Calculated properties

compound, symmetry, system, theory, volume [Å³/atom], experimental value
AlBAs2, P-4m2, -, DFT (r2SCAN), 18.1, -
SrSn2P2, R-3m, -, DFT (r2SCAN), 26.2, -
Y2O2CN2, P-3m1, -, DFT (r2SCAN), 13.9, -
ThOF, F-43m, -, r²SCAN+rVV10, 15.2, -
B1 TiC, -, ε_biax = +0.8% in the (110) plane, MEAM (force field), 10.9, unstrained TiC (Fm-3m): volume 10.13 Å³/atom (diffraction)
MnLiCsO3, Cmcm, -, r²SCAN+U, 14.2, -
Tl3Zr2C, P6_3/mmc, -, DFT (r2SCAN), 22.4, -
ScMgCu2Se4, I-42m, -, DFT (PBE), 24.4, -
Ti2PbBaO6, P4mm, -, DFT (r2SCAN), 13.0, -
Ti2HfC3, I4/mmm, -, DFT (PBEsol), 10.8, -
Tl2SCl6, Fm-3m, -, r²SCAN+rVV10, 25.0, -
Bi2Np, Cmce, -, DFT (r2SCAN), 31.6, -